Simulation summary

r2SCAN+U run on BiCoO(PO₄) (P2₁/c) finished: heat capacity C_v at 50 K = 28.8 J/(mol K), heat capacity C_v at 100 K = 67.2 J/(mol K), heat capacity C_v at 200 K = 115.2 J/(mol K), heat capacity C_v at 298 K = 142.4 J/(mol K), heat capacity C_v at 600 K = 178.4 J/(mol K), heat capacity C_v at 1000 K = 191.2 J/(mol K)
r²SCAN run on BaAgScS3 (P21/m) finished: heat capacity C_v at 50 K = 46.2 J/(mol K), heat capacity C_v at 100 K = 93.0 J/(mol K), heat capacity C_v at 200 K = 129.6 J/(mol K), heat capacity C_v at 298 K = 139.8 J/(mol K), heat capacity C_v at 600 K = 147.0 J/(mol K), heat capacity C_v at 1000 K = 148.8 J/(mol K)
r²SCAN run on V₃SiC (Cmcm) finished: heat capacity C_v at 50 K = 7.0 J/(mol K), heat capacity C_v at 100 K = 35.0 J/(mol K), heat capacity C_v at 200 K = 76.5 J/(mol K), heat capacity C_v at 298 K = 96.5 J/(mol K), heat capacity C_v at 600 K = 116.0 J/(mol K), heat capacity C_v at 1000 K = 121.5 J/(mol K)
r²SCAN run on La₂Zr₂O₅S₂ (I4/mmm) finished: heat capacity C_v at 50 K = 40 J/(mol K), heat capacity C_v at 100 K = 113 J/(mol K), heat capacity C_v at 200 K = 196 J/(mol K), heat capacity C_v at 298 K = 230 J/(mol K), heat capacity C_v at 600 K = 261 J/(mol K), heat capacity C_v at 1000 K = 270 J/(mol K)
r2SCAN+rVV10 run on Sr₆TeSe₅ (C2/m) finished: heat capacity C_v at 50 K = 133 J/(mol K), heat capacity C_v at 100 K = 236 J/(mol K), heat capacity C_v at 200 K = 282 J/(mol K), heat capacity C_v at 298 K = 292 J/(mol K), heat capacity C_v at 600 K = 298 J/(mol K), heat capacity C_v at 1000 K = 299 J/(mol K)
r²SCAN run on pyrite-type RuS2 (Pa-3) finished: heat capacity C_v at 50 K = 4.2 J/(mol K), heat capacity C_v at 100 K = 21.9 J/(mol K), heat capacity C_v at 200 K = 50.4 J/(mol K), heat capacity C_v at 298 K = 61.8 J/(mol K), heat capacity C_v at 600 K = 71.4 J/(mol K), heat capacity C_v at 1000 K = 73.5 J/(mol K) [experimental value: heat capacity 60.81 J/(mol K) (powder, 298.15 K, adiabatic calorimetry)]
r2SCAN+U run on K₄CoO₄ (P4₂/nmc) finished: heat capacity C_v at 50 K = 54.9 J/(mol K), heat capacity C_v at 100 K = 117.9 J/(mol K), heat capacity C_v at 200 K = 172.8 J/(mol K), heat capacity C_v at 298 K = 195.3 J/(mol K), heat capacity C_v at 600 K = 216.0 J/(mol K), heat capacity C_v at 1000 K = 221.4 J/(mol K)
r²SCAN run on orthorhombic zinc germanium nitride (ZnGeN2) finished: heat capacity C_v at 50 K = 8.8 J/(mol K), heat capacity C_v at 100 K = 27.6 J/(mol K), heat capacity C_v at 200 K = 53.6 J/(mol K), heat capacity C_v at 298 K = 70.4 J/(mol K), heat capacity C_v at 600 K = 90.0 J/(mol K), heat capacity C_v at 1000 K = 96.0 J/(mol K)
r2SCAN+U+rVV10 run on TlMnCl3 (Pnma) finished: heat capacity C_v at 50 K = 52.5 J/(mol K), heat capacity C_v at 100 K = 90.5 J/(mol K), heat capacity C_v at 200 K = 114.0 J/(mol K), heat capacity C_v at 298 K = 119.5 J/(mol K), heat capacity C_v at 600 K = 123.5 J/(mol K), heat capacity C_v at 1000 K = 124.0 J/(mol K)
r²SCAN run on Na₅SnP₃ (P2₁/c) finished: heat capacity C_v at 50 K = 64.8 J/(mol K), heat capacity C_v at 100 K = 142.2 J/(mol K), heat capacity C_v at 200 K = 196.2 J/(mol K), heat capacity C_v at 298 K = 210.6 J/(mol K), heat capacity C_v at 600 K = 221.4 J/(mol K), heat capacity C_v at 1000 K = 223.2 J/(mol K)
r²SCAN run on MgH₂Se₂O₈ (P2₁/c) finished: heat capacity C_v at 50 K = 40 J/(mol K), heat capacity C_v at 100 K = 92 J/(mol K), heat capacity C_v at 200 K = 164 J/(mol K), heat capacity C_v at 298 K = 207 J/(mol K), heat capacity C_v at 600 K = 269 J/(mol K), heat capacity C_v at 1000 K = 295 J/(mol K)
r²SCAN run on chalcopyrite BeSiAs₂ finished: heat capacity C_v at 50 K = 14.8 J/(mol K), heat capacity C_v at 100 K = 37.6 J/(mol K), heat capacity C_v at 200 K = 66.8 J/(mol K), heat capacity C_v at 298 K = 81.2 J/(mol K), heat capacity C_v at 600 K = 94.4 J/(mol K), heat capacity C_v at 1000 K = 97.6 J/(mol K)